First-principles data

TbNi2P2 (space group I4/mmm), (100) surface, 7.7 Å film by GGA-PBEsol -> average nearest-neighbour interatomic distance 2.326 Å, slab thickness d between the centres of the outermost atoms 5.891 Å, shortest interatomic distance 2.171 Å
MnNi2Al3 (space group P4/mmm) by r2SCAN meta-GGA -> density of states within about 0.2 eV of the Fermi energy 0.427 states/eV per atom, spin polarization near the Fermi level 2.90 %, maximum local spin moment 3.144 μB
tetragonal Fe3B (space group I-4), at 600 K by r2SCAN meta-GGA (remark: metallic, and in good metals electrons carry most of the heat; the lattice part leaves out scattering by electrons, so may be too high) -> lattice thermal conductivity κ_L 4.9 W m-1 K-1, lattice thermal conductivity κ_l in the absence of isotopic disorder 5.0 W m-1 K-1, phonon thermal conductivity for a grain size of 100 nm 3.9 W m-1 K-1, thermal diffusivity α (lattice only) 1.2 mm²/s, volumetric heat capacity at constant volume 4.00 MJ/(m³ K), C_v-weighted anharmonic phonon linewidth as % of frequency 2.1
monoclinic CuZn2In (space group P2_1/m) by r2SCAN meta-GGA -> CIE 1976 lightness 93, a* coordinate in CIELAB color space -1, CIELAB b* (+ yellow, − blue) 0.00, CIE 1976 a,b chroma 1
CsMo3Se3 (space group P63/m), holes by HSE06 + spin-orbit coupling -> thermoelectric power (TEP) at 300 K with doping of 1e+18 per cubic centimetre 0 μV K⁻¹, thermoelectric power (TEP) at 300 K with doping of 1e+19 per cubic centimetre 3 μV K⁻¹
orthorhombic Li3CaMgGe4 (space group Amm2) by r2SCAN meta-GGA -> shear modulus of elasticity 29 GPa, modulus of elasticity 71 GPa
B1 CrC, biaxially strained by -0.8% in the (110) plane by HSE06 hybrid DFT -> lowest optical phonon frequency at Γ (imaginary shown as negative) 394.2 cm⁻¹
monoclinic La5Ir2Zn5 (space group C2/m) by r2SCAN meta-GGA -> CIE 1976 lightness 75, a* coordinate in CIELAB color space 7, CIELAB b* (+ yellow, − blue) 1, CIE 1976 a,b chroma 7
tetragonal TbCrO4 (space group I4_122) by r²SCAN+U -> d_NN(Cr–O) 1.69 Å, d_NN(Tb–O) 2.32 Å
monoclinic Sc6Ge2TeS3 (space group C2/m) by r2SCAN meta-GGA -> cell volume per atom 20.2 A^3/atom
Pb3Zr2TiO9 (space group Cm), electrons by HSE06 + spin-orbit coupling -> maximum power factor per unit relaxation time (PF/τ) at 300 K 7.9 ×10¹⁰ W/(m K² s), maximum power factor per unit relaxation time (PF/τ) at 600 K 21 ×10¹⁰ W/(m K² s), maximum power factor per unit relaxation time (PF/τ) at 900 K 31 ×10¹⁰ W/(m K² s)
RbInSnCl6 (space group P312) by HSE06 hybrid DFT -> calculated lowest direct bandgap 4.05 eV, calculated band gap in the presence of spin-orbit coupling 3.70 eV, calculated direct band gap with SOC 4.04 eV
rhombohedral Al5N4Sb (space group R3m) by GGA-PBEsol -> lowest optical phonon frequency at Γ (imaginary shown as negative) 15.86 cm⁻¹
orthorhombic ordered Hg0.25Zn0.75Te (space group Pmn2_1) by r²SCAN+rVV10 -> cell volume per atom 29.6 A^3/atom
tetragonal Pd2Ag2Zn (space group I4/mmm) by r2SCAN meta-GGA -> zinc electric field gradient (V_zz) -0.83 ×10²¹ V/m², EFG asymmetry parameter η at the Zn site 0.00, absolute value of eQV_zz/h at the zinc nucleus 2.46 MHz, highest nuclear quadrupole resonance frequency of zinc 0.738 MHz
ZnCd2S3 (space group Cmc21) by TASK -> calculated minimum vertical band gap 3.004 eV
VN(100) [Fm-3m] on LaNi2(110) [Fd-3m] by r²SCAN+rVV10 -> interfacial work of separation 2.52 J m⁻², shortest interfacial contact distance 1.84 Å, Φ(VN) − Φ(LaNi2) 0.93 eV
rhombohedral CIN (space group R3m), at a pressure of 4 GPa by PET-MAD-S 1.6+D3(BJ) (machine-learned potential) (remark: without LO-TO splitting) -> maximum zone-center phonon frequency (no LO-TO splitting) 2166 cm⁻¹; vs experiment: CIN (R3m) at ambient pressure: highest zone-centre phonon = 2172 cm⁻¹ (78 K, Raman)
rhombohedral In2Ga2S3Se (space group R3m), neutral indium vacancy defect (site 2 of 2), 32-atom supercell by HSE06+D3(BJ) (remark: doubtful: the moment doesn't fit the electron count, so bands are partly filled on this k-mesh) -> calculated widest band gap in the vicinity of the Fermi level 1.567 eV, calculated HOMO-LUMO energy gap ΔE_HL 0.000 eV, net spin magnetic moment per cell 0.750 μB, maximum local spin moment 0.254 μB
orthorhombic Y4AuGaO (space group Cmcm) by r2SCAN meta-GGA -> d_NN(Y–O) 2.33 Å, d_NN(Y–Au) 2.75 Å, d_NN(Y–Ga) 2.88 Å
Cr3Sb(PO4)6 (space group P1) by r²SCAN+U -> calculated derivative of the smallest direct gap with respect to ln V -0.83 eV, volume dependence of the magnetic moment, ∂ln m/∂ln V 0.60, bulk modulus (K) 65.5 GPa
MoO3-II (space group P2_1/m), hydrogen interstitial defect by HSE06 hybrid DFT -> no-phonon line energy for hole trapping by the defect in charge state 0 2.41 eV, Franck–Condon shift for hole capture at charge 0 0.76 eV, emission peak energy for radiative hole capture in charge state 0 1.65 eV, emission linewidth at 300 K for hole capture by the 0 charge state 0.61 eV
Mn3Cr2Si3O12 garnet by r²SCAN+U and HSE06 -> low-frequency dielectric constant 12.7
orthorhombic Rb2VF6 (space group Immm) by r²SCAN+U -> electron band mass 35.00 m₀
monoclinic YNbB3 (space group P2_1/m) by r2SCAN meta-GGA -> absorption cross section per unit volume of a small sphere in water from 400 to 700 nm 16 μm²/μm³, absorption cross section per unit volume of a small sphere in water from 700 to 1350 nm 5.0 μm²/μm³
monoclinic BaLu2F8 (space group C2/m) by r2SCAN meta-GGA -> average Bader volume of Ba 22.3 Å³, average Bader volume of Lu 11.2 Å³, average Bader volume of F 13.0 Å³
monoclinic Rb2Si2S5 (space group C2/c) by r²SCAN+rVV10 -> mean Bader effective charge Q_B of Rb 0.84 e, mean Bader effective charge Q_B of Si 2.69 e, mean Bader effective charge Q_B of S -1.41 e
monoclinic Zn2Ge2AsP3 (space group C2), germanium antisite on the zinc site by r²SCAN with HSE06 band edges -> emission linewidth at 300 K for hole capture by the +1 charge state 0.29 eV
monoclinic ordered Hg0.5Zn0.5Se (space group Cm) by r²SCAN + spin-orbit coupling (remark: The undoped crystal's own electrons and holes change the coefficient by 10 μV/K or more up to 10¹⁸ per cm³ at 600 K and up to 10¹⁹ at 900 K, and the second set's often at heavier doping and lower temperature too. Those values, of which some even have their sign reversed, hang on the gap, and on giving electrons and holes the same relaxation time. r2SCAN usually makes a gap too narrow. HSE06 gives these bands a gap of 0.84 eV) -> ratio of electrical conductivity to relaxation time at 300 K without doping 0.0016 ×10¹⁸ per Ω m s, ratio of electrical conductivity to relaxation time at 600 K without doping 0.11 ×10¹⁸ per Ω m s, ratio of electrical conductivity to relaxation time at 900 K without doping 0.58 ×10¹⁸ per Ω m s
rhombohedral Sc2Au4ZnAl (space group R-3m) by r2SCAN meta-GGA -> reflectivity at 450 nm 37 %, reflectivity at 550 nm 54 %, reflectivity at 633 nm 67 %, reflectivity at 650 nm 70 %
trigonal RbMnPuCl6 (space group P-31c) by r²SCAN+U -> average Bader volume of Rb 29.6 Å³, average Bader volume of Mn 11.5 Å³, average Bader volume of Pu 20.7 Å³, average Bader volume of Cl 34.6 Å³
AgTeS2 (space group Pmn21) by r²SCAN+rVV10 -> d_NN(Te–S) 2.32 Å, d_NN(Ag–S) 2.46 Å